When GaAlSb2 (P-4m2) (gap: HSE06, wavelength: 365, period: 100, width: 30, height: 150) is calculated with an index that was given by hand (remark: with an index that was given by hand), the wire-grid extinction ratio at 365 nm is 63.5 dB, the wire-grid transmittance at 365 nm is 58 %, the film's refractive index n at 365 nm is 4.00 and the film's extinction coefficient k at 365 nm is 2.40. When Y2Ni3 (Fdd2) is calculated with r²SCAN, the states at the Fermi level is 0.65 per eV per atom. When InAlO3 (P6_3/mmc) is calculated with r²SCAN, the hole mass (in the ab plane) is 3.1 m_e and the hole mass (along c) is 1.2 m_e. We ran r²SCAN on CdGa2SiP4 (P-42m) and found that its volume is 20.8 Å³/atom. We ran r2SCAN+rVV10 on the Tl(0001)/Si-ended W5Si3(110) interface and found that its work of separation is 1.15 J/m², its work of adhesion (at most twice the metal's surface energy) is 0.94 J/m², its contact angle is 0 degrees and its spacing is 2.15 Å. When Ta2PdS5 (C2/m) is calculated with r²SCAN, the states at Fermi level with spin-orbit coupling is 0.31 per eV per atom. We ran HSE on Ti3Te3S (P2_1/m) and found that its sizes of the largest moments within atomic spheres (Ti) is 0.91 μB. We ran r²SCAN on BaGa3Sn (I4mm) and found that its theoretical band gap with spin-orbit coupling is 0.00 eV. We ran r²SCAN on a self-trapped electron in Ta2O3(TeO3)2 (P21/c) and found that its trapping energy is 0.43 eV, its level below conduction band is 2.08 eV, its distortion energy is 1.65 eV and its hopping barrier is 0.33 eV. When GeHf3C3Sn (Pmm2) is calculated with rVV10, the lowest optical phonon at the zone centre (negative if imaginary) is 34.69 cm⁻¹. We ran r2SCAN+U and HSE06 on Zr15VO32 (P1) (remark: signs depend on the cell's orientation) and found that its piezoelectric strain coefficient (d31) is 0.5 pC/N, its piezoelectric strain coefficient (d32) is 0.0 pC/N, its piezoelectric strain coefficient (d33) is 0.1 pC/N, its piezoelectric strain coefficient (d34) is -0.8 pC/N, its piezoelectric strain coefficient (d35) is -1.7 pC/N and its piezoelectric strain coefficient (d36) is -0.4 pC/N. We ran r2SCAN+rVV10 on F-43m CdSe(100) on I-42m Cu2HgSiTe4(001) and found that its work of separation is 0.86 J/m², its shortest distance across is 2.39 Å and its interface dipole is 0.54 eV. When NiSb2Se4 (C2/m) is calculated with r2SCAN+rVV10, the elastic constant (C11) is 56.2 GPa, the elastic constant (C12) is 25.2 GPa, the elastic constant (C13) is 19.6 GPa, the elastic constant (C22) is 97.9 GPa, the elastic constant (C23) is 20.5 GPa and the elastic constant (C33) is 25.2 GPa. We ran rVV10 on MoVS2Se2 (P3m1) (at 3 GPa) and found that its lowest optical phonon at the zone centre (negative if imaginary) is 34.17 cm⁻¹. When rutile-type CrO2 is calculated with r2SCAN+U, the volume is 9.5 Å³/atom. Measurements on it find a volume of 9.50 Å³/atom (diffraction). When SrBiO2(NO3) (Cm) is calculated with r²SCAN, the vibrational free energy (50 K) is 77 meV/atom, the vibrational free energy (100 K) is 74 meV/atom, the vibrational free energy (200 K) is 59 meV/atom, the vibrational free energy (298 K) is 37 meV/atom, the vibrational free energy (600 K) is -64 meV/atom and the vibrational free energy (1000 K) is -251 meV/atom. We ran r²SCAN on LaY2 (P-3m1) and found that its net moment is 0.00 μB/atom. We ran r²SCAN on Pd2AuTe3 (P-3m1) and found that its states at the Fermi level per eV per atom of its element (Pd 4d) is 0.16, its states at the Fermi level per eV per atom of its element (Au 5d) is 0.18, its states at the Fermi level per eV per atom of its element (Te 5s) is 0.017 and its states at the Fermi level per eV per atom of its element (Te 5p) is 0.47. When Co(IO3)2·4H2O (P2_1/c) is calculated with r2SCAN+rVV10, the site moments (Co) is 2.57 μB. When Mg5Se2Te3 (I-4m2) is calculated with HSE, the theoretical smallest direct gap is 3.049 eV, the shear modulus (Hill average) is 14.67 GPa, the Young's modulus (Hill average) is 39.34 GPa, the elastic constant C11 is 65.82 GPa, the elastic constant C12 is 24.10 GPa and the elastic constant C13 is 35.49 GPa. When Nb4Ta3Mo2 (P-3m1) (in the Nb4W3Mo2 lattice) is calculated with HSE, the theoretical band gap is 0.00 eV. When SnAlSe (P4/nmm) is calculated with GGA-PBEsol, the density is 5.369 g/cm³, the mean distance to the nearest neighbour is 2.919 Å, the lattice constant a is 4.127 Å, the lattice constant c is 8.158 Å and the mean distance from the Sn site to its 9 nearest neighbours is 3.088 Å. We ran rVV10 on HfRh4In2Si (P4/mmm) and found that its density of states within about 0.2 eV of the Fermi level is 0.501 states/eV per atom. When Au5Zn4Sn (P4/mmm) is calculated with r²SCAN, the energy of formation is -0.14 eV/atom. We ran r2SCAN+SOC on Tl5I3Br2 (C2/m) and found that its r2SCAN gap with the coupling is 1.97 eV. When Ca3AgGa3Ge2 (P-62m) is calculated with r²SCAN, the unscreened plasma energy of free electrons is 3.38 eV, the least unscreened plasma energy over polarisations is 3.20 eV, the lowest plasmon is 13.33 eV, the sunlight absorbed by an opaque piece is 42 %, the daylight through a 10 nm film is 14 % and the width of hyperbolic range is 0.02 eV. We ran r2SCAN+rVV10 on KPbSnBr5 (C2/c) and found that its mean Bader basin volume (K) is 22.7 Å³, its mean Bader basin volume (Pb) is 25.7 Å³, its mean Bader basin volume (Sn) is 25.3 Å³ and its mean Bader basin volume (Br) is 40.5 Å³. We ran HSE on As on O's site in alpha-quartz SiO2 (P3221) (remark: further charges may be stable) and found that its emission width at 300 K (hole capture at charge -1) is 0.73 eV. We ran r²SCAN on a-HfO2 with a largely disordered MgSc overlayer, interfacial oxygen 4.5 nm⁻² (remark: a learned potential made the glass) and found that its work function of the parted electrode is 3.377 eV. We ran r2SCAN+rVV10 on MnAuTe4 (C2/m) and found that its sizes of spin moments (with spin-orbit coupling, Mn) is 3.90 μB and its net spin moment (with spin-orbit coupling) is 3.64 μB per formula unit. When ZnHg3Te4 (Amm2) is calculated with r²SCAN, the lowest optical phonon at the zone centre (negative if imaginary) is 13.91 cm⁻¹. We ran r2SCAN+rVV10 on Ga4SnTe7 (Pc) and found that its mean electron mass is 0.40 m_e.